DFT results

PbSO3 (P21/m), (010) surface, 10.8 Å film
functional: DFT-LDA
VBM depth below vacuum: 6.05 eV

hexagonal cadmium telluride, (11-20) facet, 9.3 Å thick
functional: PBE+D3(BJ)
VBM depth below vacuum: 5.42 eV
measured: CdTe (F-43m): surface ionisation energy = 5.8 eV

In3GaSb4 (Cm), (010) surface, 11.6 Å film
functional: r²SCAN
VBM depth below vacuum: 4.75 eV

tetradymite-type Sb2SeTe2, 2D sheet, 3-layer
functional: PBE+D3(BJ)
VBM depth below vacuum: 4.65 eV

zinc tin nitride (ZnSnN2) (R3m), (11-20) facet, 10.2 Å thick
functional: GGA-PBEsol
VBM depth below vacuum: 4.92 eV

columbite titanium dioxide, (001) facet, 7.3 Å thick
functional: PBE+U
VBM depth below vacuum: 6.39 eV
measured: TiO2 (P42/mnm): surface ionisation energy = 7.57 eV (single crystal, (001) face, UPS work function plus XPS valence-band edge)

M'-lutetium tantalate, (010) facet, 5.4 Å thick
functional: GGA-PBE
VBM depth below vacuum: 7.79 eV

ordered In0.5Ga0.5S0.5Se0.5, 2D sheet, parallel-stacked bilayer, Se on top of S
functional: HSE06+D3(BJ)
remark: doubtful
VBM depth below vacuum: 6.74 eV

BiMnSbTe4 (R3m), 2D sheet, thickness 1 layer
functional: r2SCAN+rVV10
VBM depth below vacuum: 4.73 eV

AlGaInSb3 (Imm2), (100) facet, 11.1 Å thick
functional: HSE06@PBE
VBM depth below vacuum: 4.84 eV

silicon-I, (111) facet, 15.7 Å layer with hydrogen surface passivation
functional: DFT-LDA
VBM depth below vacuum: 4.84 eV

gallium oxide (Ga2O3), film with its surfaces parallel to the (0001) planes, about 9 Å thick, with lutetium in place of the outermost gallium
functional: GGA-PBE
remark: doubtful
VBM depth below vacuum: 2.88 eV